PtCo3Al4 [Im-3m]
functional: PET-OMat-S (machine-learned potential)
V/N: 12.5 Å3/atom

Cu₃GeO₁₀P₂ [#11]
functional: r2SCAN
elastic stiffness constant C46: 19.0 GPa

CoRhSnTi(110) surface [#216], 6.5-Å-thick slab
functional: GAM
remark: not the ground state; doubtful
DOS within ~0.2 eV of EF: 0.684 states/eV per atom
highest spin moment of any atom: 1.161 Bohr magnetons

F₆MoTl₃ [#166]
functional: r2SCAN+U
calculated minimum vertical gap between the valence and conduction bands: 2.01 eV
calculated band gap with SOC: 1.80 eV

BaNiO2 [Cmcm], +1.2% shear strain between [001] and [010]
functional: HSE06
calculated Eg (direct): 2.827 eV
strain energy: 0.178 meV per atom
shear stress: 0.300 GPa

Cu₂GeSSe₂ [#44]
functional: r2SCAN
wavenumber of the lowest-lying optical phonon at the Brillouin zone centre (negative if imaginary): 53.21 cm⁻¹

Ba₄O₁₀Zr₃ [#139], O-site vacancy (V(O)), site 4e, (x, y, z) = (0, 0, 0.07), μ limit with the lowest defect E_form
functional: r2SCAN with HSE06 band edges
remark: further charges may be stable
midgap formation energy: -1.92 eV

S₆ScTl₃Y₂ [#12]
functional: r2SCAN+rVV10
thallium 6s occupation number per atom: 1.9
thallium 6s band centre (filled states only, valence band top at zero): -4.72 eV
thallium 6p occupation number per atom: 0.9
yttrium 4d occupation number per atom: 1.8
scandium 3d occupation number per atom: 1.6
sulfur 3p occupation number per atom: 4.7

Fe₂(C₂O₄)(HPO₄)₂·2H₂O [#2]
functional: r2SCAN+U+rVV10
V/N: 10.1 Å3/atom
experimental value: volume 10.45 Å³/atom (293 K, diffraction)

SnGeO4 [P-421m]
functional: the Wannier-Mott model (on r2SCAN's masses and permittivity)
remark: by the Wannier-Mott model
calculated Eb of the optical-gap exciton: 0.16 eV

post-perovskite CaPtO₃(110) on top of pyrochlore La₂Zr₂O₇(110)
functional: r2SCAN+rVV10
W_sep: 1.46 J/m2
minimum distance across the interface d_min: 2.07 Å
interface dipole Δ: 0.64 eV

BaGaThTaN3 [Cmcm]
functional: r2SCAN
formation energy: -1.39 eV/atom